DFT results

| Compound | Symmetry | System | Method | Result | expt. |
|---|---|---|---|---|---|
| C49-titanium disilicide (TiSi2) | - | - | PBEsol+DMFT | γ_el 1.815 mJ/(mol K²) | TiSi2 (Fddd): Sommerfeld coefficient = 3.36 mJ/(mol K²) (from 1.6 to 22 K, from the heat capacity, on a single crystal) |
| FeCo4Mn | P6/mmm, no. 191 | -2.4% uniaxial strain parallel to [0001] | PBEsol+DMFT | γ_el 61.44 mJ/(mol K²) | - |
| MoIr | P-6m2, no. 187 | - | PBEsol+DMFT | γ_el 3.888 mJ/(mol K²) | - |
| DyNiIn | P-62m, no. 189 | element: Ni | PBEsol, harmonic | top-to-bottom frequency ratio of the lowest-lying gap in the PBEsol phonon spectrum (1 when there is no gap) 1.18; ZPE (PBEsol) 22.1 meV atom⁻¹; harmonic lattice entropy at 298 K from PBEsol phonons 122.7 J/(mol K); PBEsol nickel phonon band center 142 1/cm; PBEsol ⟨F⟩ of Ni 74 N/m; Ni RMS thermal displacement per Cartesian direction at 0 K from PBEsol 0.0473 angstrom | - |
| Sm3ReO7 | Amm2, no. 38 | - | DFT-r2SCAN | lattice vibrational entropy at 50 K 23 J/(mol K); lattice vibrational entropy at 100 K 72 J/(mol K); lattice vibrational entropy at 200 K 169 J/(mol K); lattice vibrational entropy at 298 K 250 J/(mol K); lattice vibrational entropy at 600 K 419 J/(mol K); lattice vibrational entropy at 1000 K 553 J/(mol K) | - |
| ordered Sr0.25Ca0.75Sn3 | P4/mmm, no. 123 | - | DFT-r2SCAN | E_above_hull 61 meV atom⁻¹; energy of cohesion 3.31 eV atom⁻¹; D(E_F) 0.25 per eV per atom; γ_bare 2.40 mJ/(mol K²); mass density 6.26 g/cc; formation energy per atom including spin-orbit coupling -0.360 eV atom⁻¹ | - |
| ErNi3Al9 | R32 | - | DFT-r2SCAN | E_above_hull 0.0 meV atom⁻¹; D(E_F) 0.17 per eV per atom; γ_bare 5.3 mJ/(mol K²); mass density 4.75 g/cc | - |
| TaFe4Pd | F-43m, no. 216 | - | PBEsol+DMFT | γ_el 156.24 mJ/(mol K²) | - |
| Sr2Ge3O8 | C2/m | - | r2SCAN, harmonic, at constant volume | C_v (r2SCAN, harmonic, T = 298 K) 242 J/(mol K) | - |
| BaPd4SnP2 | P4/mmm | - | DFT-r2SCAN | E_above_hull 58 meV atom⁻¹; energy of cohesion 4.26 eV atom⁻¹; D(E_F) 0.59 per eV per atom; γ_bare 11.04 mJ/(mol K²); mass density 7.53 g/cc; formation energy per atom including spin-orbit coupling -0.701 eV atom⁻¹ | - |
| Rh2CuAl | P4/mmm, no. 123 | - | PBEsol+DMFT | γ_el 8.552 mJ/(mol K²) | - |
| ordered In0.75Ga0.25Sb | P-43m, no. 215 | - | r2SCAN+rVV10 | isochoric heat capacity C_V at T = 50 K 21.8 J/(mol K); isochoric heat capacity C_V at T = 100 K 37.4 J/(mol K); isochoric heat capacity C_V at T = 200 K 46.0 J/(mol K); isochoric heat capacity C_V at T = 298 K 48.0 J/(mol K); isochoric heat capacity C_V at T = 600 K 49.4 J/(mol K); isochoric heat capacity C_V at T = 1000 K 49.8 J/(mol K) | - |
| Ca2Pt3CuAs4 | P-4m2, no. 115 | - | DFT-r2SCAN | E_above_hull 119 meV atom⁻¹; energy of cohesion 4.41 eV atom⁻¹; D(E_F) 0.25 per eV per atom; γ_bare 5.9 mJ/(mol K²); mass density 9.02 g/cc; formation energy per atom including spin-orbit coupling -0.738 eV atom⁻¹ | - |
| Ni3Pd2Al | C2/m | - | PBEsol+DMFT | γ_el 28.158 mJ/(mol K²) | - |
| ZnNb6Te8 | P-3 | - | DFT-r2SCAN | E_above_hull 81 meV atom⁻¹; energy of cohesion 4.34 eV atom⁻¹; D(E_F) 0.44 per eV per atom; γ_bare 15.6 mJ/(mol K²); mass density 7.43 g/cc; formation energy per atom including spin-orbit coupling -0.450 eV atom⁻¹ | - |
| W2RuPt | Pmmm, no. 47 | - | PBEsol+DMFT | γ_el 5.072 mJ/(mol K²) | - |